compound & symmetry & case & method & remark & result & observed \\
\hline
Co4 Cu3 & I4/mmm, no. 139 & - & PBEsol & - & density of states within about 0.2 eV of the Fermi level 0.946 states/eV per atom; spin polarisation near the Fermi level -61.84 %; shear modulus (Hill average) 82.77 GPa; Young's modulus (Hill average) 217.8 GPa; elastic constant C11 328.0 GPa; elastic constant C12 80.41 GPa & - \\
B2 NiMn & Pm-3m & - & PBEsol+SOC & - & density of states within about 0.2 eV of the Fermi level 0.767 states/eV per atom; largest spin moment on one atom 3.415 μB; largest orbital moment on one atom, in size 0.047 μB & - \\
Zn7P & Fm-3m & on the lattice of Cu7P & MS2 & - & density of states within about 0.2 eV of the Fermi level 0.259 states/eV per atom & - \\
Cu1 La4 Mg1 & P4/mmm, no. 123 & - & r2SCAN+D4 & doubtful & density of states within about 0.2 eV of the Fermi level 1.160 states/eV per atom & - \\
B19 MoRh & Pmma, no. 51 & +2.4% uniaxial strain along [100] & r2SCAN & - & density of states within about 0.2 eV of the Fermi level 0.759 states/eV per atom; mean Fermi velocity 5.390 10⁵ m/s; energy relative to the unstrained cell 11.18 meV/atom; uniaxial stress, positive in tension 9.965 GPa & - \\
L12 TiNi3 & Pm-3m, no. 221 & - & PBEsol & - & density of states within about 0.2 eV of the Fermi level 0.494 states/eV per atom; mean Fermi velocity 1.902 10⁵ m/s & - \\
TiNbRu2 & P4/mmm & - & revTPSS & - & density of states within about 0.2 eV of the Fermi level 0.982 states/eV per atom; mean Fermi velocity 3.285 10⁵ m/s & - \\
Hf2InN & R3m & - & AM05 & - & density of states within about 0.2 eV of the Fermi level 0.371 states/eV per atom; mean Fermi velocity 4.685 10⁵ m/s & - \\
B2 V3 & P4/mbm, no. 127 & -0.8% biaxial strain in the (001) plane & HSE06 & - & density of states within about 0.2 eV of the Fermi level 0.208 states/eV per atom & - \\
Ba3 Cu2 P4 & C2/m, no. 12 & on the lattice of Ba3Ag2P4 & r2SCAN & - & density of states within about 0.2 eV of the Fermi level 0.117 states/eV per atom & - \\
Si1 W1 & P213, no. 198 & - & LDA & - & density of states within about 0.2 eV of the Fermi level 0.573 states/eV per atom & - \\
Al2 Cu2 Pd2 Ti1 Zr1 & P-4m2, no. 115 & +0.75% uniaxial strain along [001] & PBEsol & - & density of states within about 0.2 eV of the Fermi level 0.462 states/eV per atom; energy relative to the unstrained cell 0.187 meV/atom; uniaxial stress, positive in tension 0.529 GPa & - \\
PdTeI2 & P21/m & - & rev-vdW-DF2 & doubtful: this method may have relaxed the cell to another structure than the given one & density of states within about 0.2 eV of the Fermi level 0.113 states/eV per atom & - \\
delafossite PdCoO2 & R-3m & +1% uniaxial strain along [0001] & r2SCAN & - & density of states within about 0.2 eV of the Fermi level 0.128 states/eV per atom; energy relative to the unstrained cell 1.609 meV/atom; uniaxial stress, positive in tension 5.049 GPa & - \\
Rh3Co4 & R-3m & (11-20) surface, 6.5 Å film & r2SCAN+rVV10 & - & density of states within about 0.2 eV of the Fermi level 0.870 states/eV per atom; largest spin moment on one atom 2.217 μB & - \\
BaTaO3 & Pm-3m & - & WC & - & density of states within about 0.2 eV of the Fermi level 0.236 states/eV per atom; shear modulus (Hill average) 104.3 GPa; Young's modulus (Hill average) 265.9 GPa; elastic constant C11 388.5 GPa; elastic constant C12 101.3 GPa; elastic constant C44 84.01 GPa & - \\
Pd2Au2Zn & I4/mmm & - & BEEF-vdW & - & density of states within about 0.2 eV of the Fermi level 0.258 states/eV per atom & - \\
Pd2 Sc1 Zn3 & P4mm, no. 99 & - & PBEsol & - & density of states within about 0.2 eV of the Fermi level 0.413 states/eV per atom & - \\
Cu2 Mg2 Sn2 Sr1 & R-3m, no. 166 & - & HSE06 & - & density of states within about 0.2 eV of the Fermi level 0.198 states/eV per atom & - \\
BaPdGa6 & P4/mmm & - & HSE06 & doubtful & density of states within about 0.2 eV of the Fermi level 0.271 states/eV per atom & - \\
Ti5Ge & Cmmm & - & r2SCAN & - & density of states within about 0.2 eV of the Fermi level 0.939 states/eV per atom & - \\
Au2AgZn & P4/mmm & at 9 GPa & HISS & - & density of states within about 0.2 eV of the Fermi level 0.222 states/eV per atom; mean Fermi velocity 12.97 10⁵ m/s & - \\
N3 V4 & R-3m, no. 166 & - & PBEsol & - & density of states within about 0.2 eV of the Fermi level 0.650 states/eV per atom & - \\
IrPdGeSi & Pmn21 & - & BEEF-vdW & - & density of states within about 0.2 eV of the Fermi level 0.249 states/eV per atom & - \\
rock-salt AlP & Fm-3m & - & rev-vdW-DF2 & - & density of states within about 0.2 eV of the Fermi level 0.340 states/eV per atom; mean Fermi velocity 6.402 10⁵ m/s & - \\
Mn2O3 & R-3c & - & BEEF-vdW & - & density of states within about 0.2 eV of the Fermi level 0.631 states/eV per atom; largest spin moment on one atom 2.447 μB & Mn2O3 (Pbca): ordered moment = 3.3 μB (for Mn, 2 K, neutron powder diffraction) \\
Bi2 Pd1 Sn3 Sr3 (10-10) surface & P-62m, no. 189 & 7.1 Å film & HSE06 & - & density of states within about 0.2 eV of the Fermi level 0.208 states/eV per atom & - \\
Au8 Sn1 & I4/mmm, no. 139 & - & PBEsol+D3(BJ)-ATM & - & density of states within about 0.2 eV of the Fermi level 0.318 states/eV per atom & - \\
Al4 La1 Rh1 Si2 & P4/mmm, no. 123 & on the lattice of SrRhAl4Si2 & LDA & - & density of states within about 0.2 eV of the Fermi level 0.311 states/eV per atom & - \\
Co1 Rh7 & Fm-3m, no. 225 & - & LDA & not the ground state & density of states within about 0.2 eV of the Fermi level 1.453 states/eV per atom; largest spin moment on one atom 0.000 μB; spin polarisation near the Fermi level 5.49 % & - \\
BaSr2Zn & P4/mmm & - & r2SCAN & - & density of states within about 0.2 eV of the Fermi level 1.105 states/eV per atom; mean Fermi velocity 3.120 10⁵ m/s; Drude plasma energy (mean over directions) 2.957 eV; Drude plasma energy (in the basal plane) 2.874 eV; Drude plasma energy (along c) 3.116 eV; resistivity times mean free path, ρλ (mean over directions) 22.79 10⁻¹⁶ Ω m² & - \\
TaFePtPd & I-4m2 & - & r2SCAN & - & density of states within about 0.2 eV of the Fermi level 0.692 states/eV per atom; mean Fermi velocity 2.976 10⁵ m/s; spin polarisation near the Fermi level -55.42 %; largest spin moment on one atom 2.613 μB & - \\